Simulation summary

Q: What does r2SCAN give for rhombohedral Pd6Bi in No. 166?
A: The shortest Pd–Pd distance is 2.61 Å and the Pd–Bi nearest-neighbor distance is 2.75 Å.

Task: estimate the r²SCAN+SOC result for hole-type charge carriers in orthorhombic NaCa4(BO3)3 in No. 40 (remark: The holes are so heavy that they may hop rather than move in bands, which the calculation assumes).
Answer: maximum PF/τ at 300 K 5.9 ×10¹⁰ W/(m K² s), maximum PF/τ at 600 K 4.6 ×10¹⁰ W/(m K² s) and maximum PF/τ at 900 K 3.7 ×10¹⁰ W/(m K² s)

Task: estimate the r2SCAN result for rock-salt vanadium nitride.
Answer: d ln μ/d ln V of the magnetic moment μ 1.91 and bulk modulus (K) 270 GPa
Experimentally, VN (B1, Fm-3m) has a bulk modulus of 268 GPa (film on MgO substrate).

Q: What does r²SCAN+rVV10 give for cubic LaRh2(111) deposited on monoclinic Ta2O5(100)?
A: The d_min (film–substrate) is 2.18 Å and the interface dipole potential step ΔV is -1.52 eV.

Q: What does a learned potential give for orthorhombic Ba4InTaO8 in No. 65 (pair: In Ta)?
A: The minimum MLIP antisite pair formation energy (cells relaxed with the MLIP, not with DFT) is 0.73 eV and the ΔE of the lowest-energy other atomic arrangement vs. the reference crystal by machine-learning force field (minimal cells, or any cell if clearly more stable than the reference, MLFF-relaxed and not DFT-relaxed) is 7 meV atom⁻¹.

Q: What does r²SCAN+rVV10 give for monoclinic HgPu(SO4)2 in No. 12?
A: The total magnetic moment per atom is 0.33 μB/atom.

Task: estimate the r²SCAN+rVV10 with HSE06 band edges result for N incorporated on the Se sublattice (NSe) in monoclinic AgCuGa2Te2Se2 in No. 5 (under the most favorable growth conditions for the defect).
Answer: E_form at the VBM (q = 0) 2.56 eV and E_form at the VBM (q = -1) 2.60 eV

Q: What does r²SCAN+rVV10 give for rhombohedral GaTe (gallium telluride) in No. 160?
A: The pressure derivative of the highest mode frequency is 5.5 cm-1/GPa, the mode Grüneisen parameter of the highest-frequency phonon is 0.43, the lowest mode gamma of vibrations at 50 cm-1 or higher is 0.27 and the bulk modulus of elasticity is 22 GPa.
Measurements on GaTe (C2/m) find a bulk modulus of 30 GPa (lattice constants under pressure).

Q: What does r2SCAN give for tetragonal Ag2La3In in No. 123?
A: The density is 7.169 g/cm^3, the mean nearest-neighbour (NN) spacing is 3.328 Å, the cell parameter a is 3.820 Å, the lattice parameter c is 11.86 Å and the mean Ag-site bond distance (CN = 8) is 3.313 Å.

Task: estimate the r2SCAN result for monoclinic Ca2Ir2Ge2B in No. 12.
Answer: atomic volume 18.6 Å³/atom

Task: estimate the r²SCAN+U result for Cs5U2F12 in C2/m.
Answer: total magnetic moment per atom 0.26 μB/atom

Task: estimate the r2SCAN result for orthorhombic Hf2PdPt in No. 31.
Answer: atomic volume 18.6 Å³/atom

Q: What does r²SCAN+U give for orthorhombic Ba4YMo3O12 in No. 71?
A: The energy offset ΔE to the next same-spin valence band is 0.03 eV.

Q: What does r2SCAN give for trigonal Cr5W4 in No. 164 (remark: doubtful: it includes the strain energy of another functional's geometry)?
A: The heat of formation is 0.22 eV per atom.

Task: estimate the r2SCAN result for monoclinic Ca4IrBi in No. 15.
Answer: total spin magnetization with SOC 0.24 μB per formula unit

Q: What does PBEsol give for monoclinic Sc3SbO3 in No. 12?
A: The heat of formation is -2.83 eV per atom.

Q: What does r²SCAN+rVV10 with HSE06 band edges give for orthorhombic LaOS(110) deposited on orthorhombic CuSbS2(001)?
A: The valence band lineup (LaOS measured from CuSbS2) is 0.01 eV and the conduction band lineup (LaOS measured from CuSbS2) is 0.88 eV.

Task: estimate the TASK result for HfPtSi in F-43m.
Answer: hole conductivity effective mass (directional harmonic mean) 0.373 m_0

Q: What does PBEsol give for rhombohedral Nb4VCo3N in No. 166?
A: The modulus of rigidity is 93 GPa and the E is 249 GPa.

Q: What does r2SCAN give for monoclinic Ca3WO6 (tricalcium tungstate) in No. 12?
A: The elastic modulus c44 is 88.6 GPa, the elastic modulus c55 is 64.8 GPa, the elastic modulus c66 is 24.3 GPa, the elastic modulus c15 is -1.8 GPa, the elastic modulus c25 is -11.0 GPa and the elastic modulus c35 is -29.4 GPa.

Q: What does r²SCAN+rVV10 with HSE06 band edges give for trigonal Mg3Nb6O11(01-12) deposited on tetragonal Cu2HgSiTe4(001)?
A: The valence band lineup (Mg3Nb6O11 measured from Cu2HgSiTe4) is -0.04 eV and the conduction band lineup (Mg3Nb6O11 measured from Cu2HgSiTe4) is 0.44 eV.

Q: What does r²SCAN+rVV10 give for CuMg5Cl12 in C2/m?
A: The energy above the convex hull is 15 meV atom⁻¹, the atomisation energy per atom is 3.59 eV per atom and the density is 2.58 g/cm^3.

Q: What does HSE06 give for monoclinic BaMgSn2O6 in No. 12?
A: The calculated smallest direct gap is 4.75 eV.

Task: estimate the PET-OMat-S+D3(BJ) (machine-learned potential) result for rhombohedral MgTe (magnesium telluride) in No. 166 (-1% [11-20] uniaxial strain).
Answer: lowest zone-center optical phonon frequency (negative if imaginary) 62.60 cm^-1

Q: What does HSE06+SOC give for free carriers (electrons) in orthorhombic Sr2ScAlSe5 in No. 36?
A: The Seebeck coefficient at 900 K and a carrier concentration of 1e+18 cm⁻³ is -589 μV K⁻¹, the Seebeck coefficient at 900 K and a carrier concentration of 1e+19 cm⁻³ is -391 μV K⁻¹, the Seebeck coefficient at 900 K and a carrier concentration of 1e+20 cm⁻³ is -201 μV K⁻¹ and the Seebeck coefficient at 900 K and a carrier concentration of 1e+21 cm⁻³ is -49 μV K⁻¹.

Q: What does r2SCAN give for orthorhombic BaAu2P4 (001) in No. 70 (top layer a half layer of Ba, then 2 P)?
A: The direction-averaged surface stress (tensile positive) is -0.6 N/m.

Q: What does r2SCAN give for tetragonal TaRuPt2 in No. 123?
A: The tantalum 5d occupation number per atom is 3.8, the centre of gravity of the occupied Ta 5d states with respect to the Fermi energy is -3.84 eV, the ruthenium 4d occupation number per atom is 7.4, the centre of gravity of the occupied Ru 4d states with respect to the Fermi energy is -2.74 eV, the platinum 5d occupation number per atom is 8.8 and the centre of gravity of the occupied Pt 5d states with respect to the Fermi energy is -4.43 eV.

Task: estimate the r²SCAN+rVV10 result for monoclinic NaAsI3 in No. 12.
Answer: energy above the convex hull 54 meV atom⁻¹, atomisation energy per atom 2.35 eV per atom, density 4.05 g/cm^3 and ΔHf (incl. SOC) -0.631 eV per atom

Task: estimate the r2SCAN result for trigonal Cs4BaSr3Sb3AsO12 in No. 143.
Answer: heat of formation -2.16 eV per atom

Task: estimate the r2SCAN result for monoclinic Na2Li2ZrO4 in No. 12.
Answer: energy above the convex hull 30 meV atom⁻¹, atomisation energy per atom 4.99 eV per atom and density 3.30 g/cm^3

Task: estimate the r2SCAN result for trigonal Hf4TaCuSn3 in No. 162.
Answer: atomic volume 19.8 Å³/atom

Q: What does HSE06 give for monoclinic Na2SnCl4F2 in No. 12 (remark: doubtful: the cell and its end members may not have kept one structure)?
A: The excess enthalpy over a mechanical mixture of P-31m Na2SnF6 and P-31m Na2SnCl6 is 13.15 meV atom⁻¹.